Computed values

Compound, Symmetry, Theory, Remark, Result, lab value
TiTaCo intermetallic, No. 69, r2SCAN, -, energy above hull (E_hull) 109 meV atom⁻¹; energy of cohesion 5.95 eV per atom; density of states at the Fermi energy 0.88 per eV per atom; bare Sommerfeld coefficient 6.21 mJ/(mol K²); ρ 10.65 g cm⁻³; energy of formation including the spin-orbit interaction -0.171 eV per atom, -
59.5SiO2-13.1B2O3-21.4MgO-6Al2O3 glass (mol%), -, r2SCAN+rVV10, a learned potential made the glass, vibrational entropy at 300 K 1.72 k_B per atom; ZPE 104 meV atom⁻¹, -
NbFePd6, P4/mmm, r2SCAN, -, energy above hull (E_hull) 0.0 meV atom⁻¹; energy of cohesion 4.77 eV per atom; density of states at the Fermi energy 0.32 per eV per atom; bare Sommerfeld coefficient 6.08 mJ/(mol K²); ρ 11 g cm⁻³, -
chromium rhodium telluride (Cr2RhTe4), No. 43, r2SCAN, -, energy above hull (E_hull) 57 meV atom⁻¹; energy of cohesion 3.46 eV per atom; density of states at the Fermi energy 0.34 per eV per atom; bare Sommerfeld coefficient 5.67 mJ/(mol K²); ρ 7.07 g cm⁻³; energy of formation including the spin-orbit interaction -0.386 eV per atom, -
zirconium tantalum boride (ZrTa3B4), No. 25, r2SCAN, -, energy above hull (E_hull) 25 meV atom⁻¹; energy of cohesion 7.63 eV per atom; density of states at the Fermi energy 0.22 per eV per atom; bare Sommerfeld coefficient 4.08 mJ/(mol K²); ρ 11.96 g cm⁻³; energy of formation including the spin-orbit interaction -0.840 eV per atom, -
BaCuO2, P4/mmm, "r2SCAN+U, harmonic", -, r2SCAN+U top-to-bottom frequency ratio of the first phonon gap (1 if gapless) 1; vibrational zero-point energy at the r2SCAN+U level 43.7 meV atom⁻¹; vibrational entropy at 298 K (r2SCAN+U) 107.6 J/(mol K), -
barium lutetium oxide (Ba2LuO4), No. 139, r2SCAN, -, energy above hull (E_hull) 48 meV atom⁻¹; energy of cohesion 5.81 eV per atom; density of states at the Fermi energy 0.61 per eV per atom; bare Sommerfeld coefficient 10.01 mJ/(mol K²); ρ 6.96 g cm⁻³, -
Ag2CoAl3, P4/mmm, PBEsol+DMFT, -, γ 11.118 mJ/(mol K²), -
terbium iron gallium germanide (Tb4FeGa6Ge6), No. 229, r2SCAN, -, heat capacity at 50 K and constant volume 170 J/(mol K); heat capacity at 100 K and constant volume 318 J/(mol K); heat capacity at 200 K and constant volume 393 J/(mol K); heat capacity at 298 K and constant volume 410 J/(mol K); heat capacity at 600 K and constant volume 420 J/(mol K); heat capacity at 1000 K and constant volume 423 J/(mol K), -
MgSb4Te7, No. 164, r2SCAN+rVV10, -, heat capacity at 50 K and constant volume 168 J/(mol K); heat capacity at 100 K and constant volume 251 J/(mol K); heat capacity at 200 K and constant volume 286 J/(mol K); heat capacity at 298 K and constant volume 293 J/(mol K); heat capacity at 600 K and constant volume 298 J/(mol K); heat capacity at 1000 K and constant volume 299 J/(mol K), -
TiFeRuSn, F-43m, r2SCAN, -, heat capacity at 50 K and constant volume 15.6 J/(mol K); heat capacity at 100 K and constant volume 52.4 J/(mol K); heat capacity at 200 K and constant volume 83.2 J/(mol K); heat capacity at 298 K and constant volume 92.0 J/(mol K); heat capacity at 600 K and constant volume 97.6 J/(mol K); heat capacity at 1000 K and constant volume 99.2 J/(mol K), -
β-Y2Si2O7, No. 12, PBEsol, -, coefficient of linear expansion at 300 K averaged over the three principal axes 1.108 ×10⁻⁶ K⁻¹; thermodynamic Grüneisen parameter γth at 300 K 0.211; heat capacity at constant pressure (300 K) 190.4 J/(mol K); S(298.15 K) 186.9 J/(mol K), "linear thermal expansion coefficient = 4.73 10⁻⁶/K (powder, 298.15 to 1773.15 K, high-temperature X-ray diffraction)"